Calculated properties

When LiZrNiGa (space group F-43m, cubic) is calculated with DFT-HSE06, the theoretical bandgap is 1.14 eV.
When Re₄Si₇ (space group P-4c2, tetragonal) is calculated with DFT-HSE06, the theoretical bandgap is 1.12 eV. When ReSi1.75 (alloy, triclinic, P1) is measured, the band gap is 0.12 eV (298 K, indirect, optical measurements).
When Cs2MgZnCl6 (space group R-3m) is calculated with DFT-HSE06, the theoretical bandgap is 4.99 eV.
We ran DFT-r2SCAN on FeSc₂Si₂ (space group P4/mbm, tetragonal) (with the lattice vectors of FeTi₂Si₂) and found that its theoretical bandgap is 0.00 eV.
We ran r²SCAN+rVV10 on RbGeVTe₃ (space group P2₁/m, monoclinic) and found that its theoretical bandgap is 0.26 eV.
When K₄Pa₃Si₄O₁₇ (space group C2/m, monoclinic) is calculated with DFT-r2SCAN, the theoretical bandgap is 0.07 eV.
When Ti₂MnCo₃ (space group R-3m, rhombohedral) is calculated with DFT-r2SCAN, the theoretical bandgap is 0.00 eV.
We ran v2-sregTM on Hg₃AsCl₂Br (space group Pm, monoclinic) and found that its theoretical bandgap is 0.51 eV.
When Zr₂CoPtCu₂In₂ (space group P-4m2, tetragonal) is calculated with DFT-r2SCAN, the theoretical bandgap is 0.00 eV.
We ran DFT-HSE06 on ZnWN₂ (space group P6₃mc, hexagonal) and found that its theoretical bandgap is 0.39 eV.
When La2AcO4Br (space group P4/mmm) is calculated with DFT-HSE06, the theoretical bandgap is 3.77 eV.
When ScAl₂N₃ (space group Imm2, orthorhombic) is calculated with DFT-PBEsol, the theoretical bandgap is 2.50 eV.
We ran DFT-PBEsol on cubic CsPbBr₃ (ε_[110] = +1%, uniaxial) and found that its theoretical bandgap is 1.36 eV.
We ran DFT-r2SCAN on YScAgZn (space group F-43m) and found that its theoretical bandgap is 0.00 eV.
We ran DFT-HSE06 on Na3Li3HgBr8 (space group R-3m) and found that its theoretical bandgap is 2.99 eV.
We ran QSGW on Rb₂MgHgF₆ (space group Fm-3m, cubic) and found that its theoretical bandgap is 8.34 eV.
We ran HSEsol on HfSnO4 (space group P2/c) and found that its theoretical bandgap is 5.37 eV.
We ran DFT-HSE06 on EuZr(BO₃)₂ (space group R-3, rhombohedral) and found that its theoretical bandgap is 2.66 eV.
When RuSbAs (space group P21/c) is calculated with r²SCAN+rVV10, the theoretical bandgap is 0.36 eV.
We ran DFT-HSE06 on Sr₂SnO₂SeS (space group Cm, monoclinic) (ε_biax = -0.5% in the (100) plane) and found that its theoretical bandgap is 3.10 eV.
We ran DFT-r2SCAN on HfZrMnRh (space group F-43m, cubic) and found that its theoretical bandgap is 0.00 eV.
When Na₂SmSbS₄ (space group P2/m, monoclinic) is calculated with DFT-HSE06 (remark: 4f levels left out), the theoretical bandgap is 2.00 eV.
When ordered ZnS₀.₂₅Te₀.₇₅ (space group R3m, rhombohedral) is calculated with HSEsol, the theoretical bandgap is 1.35 eV.
When Cu2SnSe2Te (space group Cmc21) (at 0.5 GPa) is calculated with DFT-HSE06, the theoretical bandgap is 0.48 eV.
When Na4PmTb3Te8 (space group R-3m) is calculated with DFT-HSE06 (remark: 4f levels left out), the theoretical bandgap is 1.73 eV.
We ran r²SCAN+rVV10 on Li₂TaVO₆ (space group R3, rhombohedral) and found that its theoretical bandgap is 2.77 eV.
We ran DFT-HSE06 on Rb₂KGaBr₄ (space group P2/m, monoclinic) and found that its theoretical bandgap is 4.18 eV.
We ran DFT-HSE06 on LiAlTeSe (space group Cc) and found that its theoretical bandgap is 3.30 eV.
We ran DFT-HSE06 on CdAl2Se4 (space group P-42m) (on the lattice of CuAl2Se4) and found that its theoretical bandgap is 3.02 eV. When unstrained CdAl2Se4 (I-4) is measured, the band gap is 3.08 eV (13 K, optical energy gap).
We ran rev-vdW-DF2 on Ni3In (space group P63/mmc) (-1.6% uniaxial strain along [1-100]) and found that its theoretical bandgap is 0.00 eV. As measured, unstrained Ni3In (P63/mmc) has a band gap of 0 eV (a metal, no gap).
When γ-WO₃ is calculated with rev-vdW-DF2, the theoretical bandgap is 1.76 eV. Experiment gives it a band gap of 2.7 eV.
We ran HSE06+D3 on SiHF₃ (space group P6₃, hexagonal) (under an applied pressure of 8 GPa) and found that its theoretical bandgap is 10.55 eV.